Al0.3125Ga0.6875P0.6875Sb0.3125–GaAs heterointerface, (001) orientation, at the in-plane lattice constant of GaAs by HSE06+SOC -> conduction band offset E_c(GaAs) − E_c(Al0.3125Ga0.6875P0.6875Sb0.3125) -0.244 eV, valence band offset E_v(Al0.3125Ga0.6875P0.6875Sb0.3125) − E_v(GaAs) 0.044 eV, calculated band gap of Al0.3125Ga0.6875P0.6875Sb0.3125 1.505 eV, calculated band gap of GaAs 1.304 eV
P(010) (Cmce) with a Ti(0001) (P63/mmc) overlayer by r²SCAN+rVV10 (remark: this method failed a lab check: work of separation) -> ideal work of separation 3.43 J m⁻²
Ga2MgGeO6 in C2/c by r²SCAN -> hull distance 126 meV per atom, cohesive energy per atom 4.93 eV per atom, ρ_calc 4.69 g/cm3
AuPdRh2Sc4 in R-3m by r²SCAN -> mean Bader charge on scandium atoms 1.60 e, mean Bader charge on rhodium atoms -1.64 e, mean Bader charge on palladium atoms -1.47 e, mean Bader charge on gold atoms -1.65 e
Pd4BaAs2 in Cmmm by r²SCAN -> unscreened Drude plasma frequency ħω_p 4.22 eV, smallest principal Drude plasma energy ħω_p 3.37 eV, lowest plasmon energy 11.41 eV, opaque-surface solar absorptance α_sol 48 %, T_lum (film thickness 10 nm) 36 %, hyperbolic bandwidth 0.00 eV
La4Pt7 in C222 by r²SCAN -> mean Bader charge on lanthanum atoms 1.64 e, mean Bader charge on platinum atoms -0.94 e
2H delafossite cuprous chromite by r²SCAN+U -> modulus of rigidity 60.9 GPa, Young's modulus (Y) 163 GPa, Poisson's coefficient ν 0.34, ρ_calc 5.62 g/cm3, inverse volume compressibility 160 GPa, universal anisotropy index A^U 2.0; vs lab value: CuCrO2 (R-3m): bulk modulus 156.7 GPa (powder, high-pressure X-ray diffraction)
HfK2S3 in Cmcm by HSE -> calculated minimum vertical gap between the valence and conduction bands 2.70 eV, calculated E_g (with SOC) 2.70 eV, calculated minimum vertical band gap in the presence of SOC 2.70 eV